Computed values

## Cs2La2HfSe6 (space group C2/m)
DFT-HSE06 results
calculated Eg^dir: 2.83 eV
calculated E_gap with SO coupling: 2.50 eV
calculated minimum vertical band gap in the presence of SOC: 2.81 eV

## GeBrCl (space group #2)
DFT-HSE06 results
calculated Eg^dir: 3.59 eV
calculated E_gap with SO coupling: 3.31 eV

## LiPrO2 (space group #14)
GW (G0W0@r²SCAN) results
remark: 4f levels left out
calculated Eg^dir: 6.02 eV
Z(VBM): 0.76
quasi-particle pole strength at the conduction band bottom: 0.83

## dellaite (Ca6Si3O11(OH)2)
DFT-HSE06 results
calculated Eg^dir: 6.35 eV
calculated E_gap with SO coupling: 6.35 eV

## FeRuP8 (space group #5)
DFT-HSE06 results
calculated Eg^dir: 2.01 eV

## Eu2BrClF2 (space group #99)
DFT-HSE06 results
calculated Eg^dir: 3.23 eV

## Cr2VI6 (space group #12)
DFT-HSE06 results
calculated Eg^dir: 1.81 eV
calculated E_gap with SO coupling: 1.64 eV

## MgBeSe2 (space group #122)
DFT-HSE06 results
calculated Eg^dir: 3.62 eV

## HfTi2O6 (space group C2/m)
DFT-HSE06 results
calculated Eg^dir: 4.89 eV
calculated E_gap with SO coupling: 4.69 eV
calculated minimum vertical band gap in the presence of SOC: 4.88 eV

## C3H5N5 (space group #14)
DFT-HSE06 results
calculated Eg^dir: 5.10 eV
calculated E_gap with SO coupling: 4.92 eV

## La4MgSi3O13 (space group #173)
DFT-HSE06 results
calculated Eg^dir: 6.36 eV
calculated E_gap with SO coupling: 6.36 eV

## 3R-MoSeS
GW (G0W0@r²SCAN) results
calculated Eg^dir: 1.95 eV
Z(VBM): 0.74
quasi-particle pole strength at the conduction band bottom: 0.76
calculated E_gap with SO coupling: 1.25 eV
calculated minimum vertical band gap in the presence of SOC: 1.86 eV
measured: MoSeS (P3m1): band gap = 1.96 eV (film, 1 layer, 13 K, scanning tunnelling spectroscopy)